First-principles data

CuMg₂AlSe₄ (Pmn2₁)
functional: HSE06
calculated minimum direct band gap: 2.83 eV

alpha-SnS (Pnma)
functional: PET-MAD-S 1.6 (machine-learned potential)
remark: doubtful: it includes the strain energy of another functional's geometry
heat of formation: -0.5 eV per atom
measured: formation enthalpy -24.3 kcal/mol, or -0.527 eV/atom (298 K)

Sc₂InAlN₄ (P2/m), under biaxial strain of -3% in the (010) plane
functional: PBE
remark: doubtful
harmonic mean of the directional hole effective masses: 0.676 mₑ

Sr₂PdWO₆ (Fm3̄m)
functional: r2SCAN
density: 6.99 g cm⁻³
cohesive energy of the solid: 5.63 eV per atom

CdZn₂Se₂Te (P3m1)
functional: PBEsol
harmonic mean of the directional hole effective masses: 0.172 mₑ
arithmetic mean of the Voigt and Reuss shear moduli: 21.26 GPa
isotropic Young's modulus in the Voigt–Reuss–Hill (VRH) scheme: 56.44 GPa
C11: 87.09 GPa
C12: 38.75 GPa

Al₄P₃Sb (R3m), Zn_Al (site 4 of 4), 1 of 16 replaced
functional: rVV10
DOS within ~0.4 eV of EF: 0.070 states/eV per atom

NaBiZr₂O₆ (P4mm)
functional: PBE
remark: doubtful
harmonic mean of the directional hole effective masses: 1.899 mₑ

Rb₃(CO₃)F (R3m)
functional: r²SCAN+rVV10
net magnetic moment μ: 0.0 μB/atom

brucite (MgH₂O₂), uniaxially strained by +1% along [112̄0]
functional: HSE06
calculated minimum vertical band gap: 6.357 eV

rock-salt SnTe
functional: PBEsol
bulk modulus K: 48 GPa
measured: bulk modulus 37.8 GPa (isotropic average of measured elastic constants)

FeF₂ (I4₁/amd)
functional: r²SCAN+U
largest atomic magnetic moment: 3.43 Bohr magnetons
μ0M: 0.00 T
measured: FeF2 (P42/mnm): ordered moment 4 μB (for Fe, 23 K); FeF2 (amorphous): saturation moment per atom 1.3 μB (film, approximate; saturated at high field, below 21 K, magnetization)

BiOI (Pnma)
functional: r²SCAN+rVV10
heat of formation: -1.0 eV per atom

Ti₂CN (P6̄m2)
functional: vdW-DF2
calculated energy band gap: 0.0 eV

RbI2O5F (Pc)
functional: r²SCAN+rVV10
heat of formation: -0.9 eV per atom

NaLiO (F-43m)
functional: HSE06@PBE
calculated energy band gap: 4.6 eV

WOSe2 (P4/mbm), (110) surface
functional: r²SCAN+rVV10
WF: 5.6 eV